First-principles data

We ran PBEsol on Ir$_2$Sn$_2$SeS (space group P$\bar{1}$, No. 2) (4/4 superlattice) and found that its atomic volume is 19.3 Å³ per atom.
When Li$_3$VSSe$_3$ (space group R3m, No. 160) is calculated with PBEsol, the atomic volume is 27.6 Å³ per atom.
When chalcopyrite AgAlTe$_2$ is calculated with r2SCAN, the atomic volume is 30.7 Å³ per atom. Experimentally, it has a volume of 29.31 Å³/atom (diffraction).
We ran r2SCAN on Li$_4$InRh$_3$O$_8$ (space group R$\bar{3}$m, No. 166) and found that its atomic volume is 9.7 Å³ per atom.
We ran PET-OMat-S (machine-learned potential) on PtAuNi$_2$Si$_2$ (space group P3m1, No. 156) and found that its atomic volume is 14.2 Å³ per atom.
When V$_5$Cr (space group Cmmm, No. 65) is calculated with r2SCAN, the atomic volume is 12.9 Å³ per atom.
We ran PET-MAD-S 1.6 (machine-learned potential) on In$_3$VO$_7$ (space group R3m, No. 160) and found that its atomic volume is 14.8 Å³ per atom.
We ran r2SCAN+rVV10 on AsI$_3$ (space group R$\bar{3}$, No. 148) and found that its atomic volume is 37.7 Å³ per atom. Measurements on it find a volume of 40.19 Å³/atom (diffraction).